Computed values

1. CoPdP (P4/nmm): r²SCAN slope of ω(P) for the highest-energy phonon 2.9 cm-1/GPa, Grüneisen constant of the highest-frequency vibration 1.24, lowest mode Grüneisen parameter γ<sub>i</sub>, excluding modes below 50 cm-1 1.24, volumetric elastic modulus 195 GPa
2. barium disilicate (Pnma): r²SCAN slope of ω(P) for the highest-energy phonon 5.7 cm-1/GPa, Grüneisen constant of the highest-frequency vibration 0.28, lowest mode Grüneisen parameter γ<sub>i</sub>, excluding modes below 50 cm-1 -0.2, volumetric elastic modulus 57 GPa
3. güggenite (Cu<sub>2</sub>MgO<sub>3</sub>): r²SCAN slope of ω(P) for the highest-energy phonon 3.1 cm-1/GPa, Grüneisen constant of the highest-frequency vibration 0.53, lowest mode Grüneisen parameter γ<sub>i</sub>, excluding modes below 50 cm-1 -0.1, volumetric elastic modulus 101 GPa
4. Ba<sub>7</sub>Ag(BO<sub>3</sub>)<sub>6</sub> (P-1): r²SCAN slope of ω(P) for the highest-energy phonon 4.9 cm-1/GPa, Grüneisen constant of the highest-frequency vibration 0.22, lowest mode Grüneisen parameter γ<sub>i</sub>, excluding modes below 50 cm-1 -0.08, volumetric elastic modulus 59 GPa
5. Gd<sub>2</sub>WO<sub>6</sub> (P2<sub>1</sub>2<sub>1</sub>2<sub>1</sub>): r²SCAN slope of ω(P) for the highest-energy phonon 3.8 cm-1/GPa, Grüneisen constant of the highest-frequency vibration 0.65, lowest mode Grüneisen parameter γ<sub>i</sub>, excluding modes below 50 cm-1 -0.5, volumetric elastic modulus 142 GPa
6. bismuth copper oxyselenide (P4/nmm): r²SCAN slope of ω(P) for the highest-energy phonon 5.6 cm-1/GPa, Grüneisen constant of the highest-frequency vibration 1.13, lowest mode Grüneisen parameter γ<sub>i</sub>, excluding modes below 50 cm-1 0.9, volumetric elastic modulus 85 GPa [experimental value: bulk modulus 83 GPa (powder, synchrotron XRD in diamond anvil cell)]
7. 9R-cesium nickel trifluoride: r2SCAN+U slope of ω(P) for the highest-energy phonon 14.0 cm-1/GPa, Grüneisen constant of the highest-frequency vibration 1.50, lowest mode Grüneisen parameter γ<sub>i</sub>, excluding modes below 50 cm-1 0.04, volumetric elastic modulus 50 GPa
8. SrNbO<sub>3</sub> (Pnma): r²SCAN slope of ω(P) for the highest-energy phonon 6.1 cm-1/GPa, Grüneisen constant of the highest-frequency vibration 1.50, lowest mode Grüneisen parameter γ<sub>i</sub>, excluding modes below 50 cm-1 0.1, volumetric elastic modulus 178 GPa
9. NaBa<sub>4</sub>B<sub>3</sub>N<sub>6</sub> (Im-3m): r²SCAN slope of ω(P) for the highest-energy phonon 9.1 cm-1/GPa, Grüneisen constant of the highest-frequency vibration 0.37, lowest mode Grüneisen parameter γ<sub>i</sub>, excluding modes below 50 cm-1 -0.8, volumetric elastic modulus 68 GPa
10. Zr<sub>2</sub>NiP (P2<sub>1</sub>/m): r²SCAN slope of ω(P) for the highest-energy phonon 3.6 cm-1/GPa, Grüneisen constant of the highest-frequency vibration 1.68, lowest mode Grüneisen parameter γ<sub>i</sub>, excluding modes below 50 cm-1 1.0, volumetric elastic modulus 162 GPa
11. rhodonite (manganese metasilicate): r2SCAN+U slope of ω(P) for the highest-energy phonon 1.6 cm-1/GPa, Grüneisen constant of the highest-frequency vibration 0.15, lowest mode Grüneisen parameter γ<sub>i</sub>, excluding modes below 50 cm-1 -0.6, volumetric elastic modulus 101 GPa [experimental value: MnSiO3 (clinopyroxene P21/c): bulk modulus 102 GPa]
12. Ba2TmCu3O6 (P4/mmm): r²SCAN slope of ω(P) for the highest-energy phonon 7.0 cm-1/GPa, Grüneisen constant of the highest-frequency vibration 1.05, lowest mode Grüneisen parameter γ<sub>i</sub>, excluding modes below 50 cm-1 0.63, volumetric elastic modulus 96 GPa
13. Sc<sub>3</sub>MgRu<sub>2</sub> (P4/mmm): r²SCAN slope of ω(P) for the highest-energy phonon 4.0 cm-1/GPa, Grüneisen constant of the highest-frequency vibration 1.01, lowest mode Grüneisen parameter γ<sub>i</sub>, excluding modes below 50 cm-1 0.7, volumetric elastic modulus 80 GPa